Reported measurements

compound, source, volume of the unit cell [Å³]
"CoGa2O4 (spinel, Fd-3m, 56 atoms per cell, quenched from 1073 K, X-ray diffraction)", measured, 576.8
"U2SbN2 (I4/mmm, 10 atoms per cell, diffraction)", measured, 186.7
"In2O3 (R-3c, hexagonal axes, Z = 6, powder XRD)", measured, 377.3
"LiNbO3 (R3c, hexagonal axes, 30 atoms per cell, single crystal, congruent composition)", measured, 318.2
"ZnTe (zincblende, F-43m, Z = 4)", measured, 227.2
"Nb6Si7Ni16 (Fm-3m, 116 atoms per cell, powder X-ray diffraction)", measured, 1422
"DyAl3(BO3)4 (R32, hexagonal axes, Z = 3, single crystal, 100 K, single-crystal X-ray diffraction)", measured, 541.2
"Au9In4 (γ' (γ-brass type), P-43m, Z = 4, idealised formula of phase with homogeneity range)", measured, 947
"CeO2 (fluorite, Fm-3m, Z = 4, 273 K, regression of lattice parameter data, value at 0 C)", measured, 158.3
"Cu6O8InCl (Fm-3m, 64 atoms per cell, powder)", measured, 770.1
"H11AuC6S3Cl2 (P212121, Z = 4, 173 K, diffraction)", measured, 1147
"LiH2SNO3 (Pca21, 64 atoms per cell, diffraction)", measured, 677.3